Crystal, Space group, Case, Functional, Result, experimental value
MoTaBa2O6, "Fm-3m, no. 225", -, "PET-OMat, harmonic (on a structure that the potential relaxed and DFT didn't)", "first phononic band gap edge ratio from a machine-learned interatomic potential (upper/lower, 1 when there is no gap) 1.26; zero-point energy from a machine-learned potential 54.0 meV per atom; vibrational contribution to the entropy at T = 298 K (ML potential) 246 J/(mol K); lattice specific heat Cv at 298 K (harmonic phonons, ML potential) 206 J/(mol K)", -
LiRb4Cl5, "P4/m, no. 83", element: Li, "PBEsol, harmonic", "PBEsol first phonon gap edge ratio (upper/lower, 1 if gapless) 1.07; ZPE (PBEsol) 20.6 meV per atom; vibrational entropy at 298 K (PBEsol) 443 J/(mol K); constant-volume heat capacity at 298 K (PBEsol, harmonic approximation) 242 J/(mol K); average Li vibrational frequency (PBEsol) 237 1/cm; DFT-PBEsol per-axis ⟨u²⟩^(1/2) of Li at T = 298 K 0.183 Å", -
rock-salt SrSe, Fm-3m, -, DFT (PBE), average linear thermal expansion coefficient at room temperature 15.62 ×10⁻⁶ K⁻¹; Grüneisen parameter at room temperature 1.494; constant-pressure heat capacity at room temperature 49.64 J/(mol K); absolute entropy at 298.15 K 83.44 J/(mol K), -
hexagonal TiB2, -, -, DFT (PBEsol), average linear thermal expansion coefficient at room temperature 4.640 ×10⁻⁶ K⁻¹; Grüneisen parameter at room temperature 1.278; constant-pressure heat capacity at room temperature 43.65 J/(mol K); absolute entropy at 298.15 K 26.868 J/(mol K), "linear thermal expansion coefficient 7.8 10⁻⁶/K, heat capacity 44.3 J/(mol K) (298 K), standard entropy 28.9 J/(mol K) (298 K)"
Cu2Si3P5, Imm2, -, "r2SCAN, quasi-harmonic to first order, at constant pressure, with the electrons' part, if any", r2SCAN-calculated heat capacity Cp at room temperature 209 J/(mol K), -
IrAg2Y3, "P-3m1, no. 164", -, PET-OMAD-S (machine-learned potential), average linear thermal expansion coefficient at room temperature 12.14 ×10⁻⁶ K⁻¹; Grüneisen parameter at room temperature 1.770; constant-pressure heat capacity at room temperature 148.62 J/(mol K); absolute entropy at 298.15 K 262.44 J/(mol K), -
PtTe, "R-3m, no. 166", -, PBEsol with the coupling to phonons, γ 3.21 mJ/(mol K²), "Sommerfeld coefficient 3 mJ/(mol K²) (from 0.63 to 2.3 K, from the heat capacity, on a single crystal)"
Y4PS3, Pm-3m, -, DFT (PBEsol), average linear thermal expansion coefficient at room temperature 10.18 ×10⁻⁶ K⁻¹; Grüneisen parameter at room temperature 1.679; constant-pressure heat capacity at room temperature 187.12 J/(mol K); absolute entropy at 298.15 K 229.12 J/(mol K), -